Computed values

HSE06+D3 predicts that NH4InCl4 (space group I41/a) has a volume of 18 Å³ per atom.
SevenNet-0 (machine-learned potential) predicts that hexagonal WC has a volume of 11 Å³ per atom. In the lab, it shows a volume of 10.38 Å³/atom (diffraction).
r2SCAN+rVV10 predicts that hexagonal ordered MoSe1.5S0.5 (space group P-6m2) has a volume of 22 Å³ per atom.
GFN1-xTB (tight binding) gives CaF2-type CoSi2 a volume of 14 Å³ per atom. Experimentally, it has a volume of 12.87 Å³/atom (diffraction).
Stillinger-Weber (force field) predicts that trigonal ordered Cd0.5Hg0.5S (space group P3m1) (at 4 GPa) has a volume of 24 Å³ per atom.
GGA-PBE gives tetragonal ZrTa4C5 (space group I4/m) a volume of 12 Å³ per atom.
r2SCAN+rVV10 gives tetragonal BiSbOS2 (space group P4/nmm) a volume of 21 Å³ per atom.
r²SCAN predicts that NiAs-type TiS has a volume of 15 Å³ per atom. Experimentally, TiS (P63/mmc) has a volume of 15.18 Å³/atom (diffraction).
r²SCAN gives monoclinic Zn3VSiN5 (space group P21) a volume of 11 Å³ per atom.
r²SCAN gives CrFeCoGe (space group I-4m2) a volume of 12 Å³ per atom.
r²SCAN gives RuW2MoC4 (space group Pmm2) a volume of 10 Å³ per atom.
GFN1-xTB (tight binding) predicts that tetragonal B2NP (space group P-4m2) ((001)-plane biaxial strain: -0.5%) has a volume of 9 Å³ per atom.
r2SCAN+D4 predicts that Ag3AuI4 (space group P-42m) has a volume of 31 Å³ per atom.
r²SCAN gives LiLuZnAs2 (space group P3m1) a volume of 19 Å³ per atom.
r2SCAN+U gives monoclinic Rb3Co2O5 (space group C2/m) a volume of 19 Å³ per atom.
PET-OMat-S (machine-learned potential) predicts that shandite-type Ni3Sn2S2 ((0001)-plane biaxial strain: -0.75%) has a volume of 16 Å³ per atom. As measured, unstrained Ni3Sn2S2 (R-3m) has a volume of 16.19 Å³/atom (diffraction).
r²SCAN gives rhombohedral Li5Zr2 (space group R-3m) a volume of 20 Å³ per atom.
r²SCAN gives UV2O8 (space group Cmm2) a volume of 13 Å³ per atom. Experimentally, UV2O8 (Pnma) has a volume of 15.90 Å³/atom (diffraction).
DFT-LDA predicts that C15 TaV2 (space group Fd-3m) has a volume of 14 Å³ per atom. In experiments on TaV2 (Fd-3m), the volume is 15.29 Å³/atom (diffraction).
r²SCAN predicts that tetragonal Sc2TcAg2 (space group P4/mmm) has a volume of 18 Å³ per atom.
GGA-PBEsol gives tetragonal In2AlNAs2 (space group I-4m2) a volume of 22 Å³ per atom.
r²SCAN gives orthorhombic Zn6Ge3Se5S7 (space group P2221) a volume of 22 Å³ per atom.
PET-OMat-S (machine-learned potential) predicts that purple plague (AuAl2) has a volume of 18 Å³ per atom. When it is measured, the volume is 18.00 Å³/atom (diffraction).
r²SCAN gives tetragonal Li2VP2 (space group P-4m2) a volume of 18 Å³ per atom.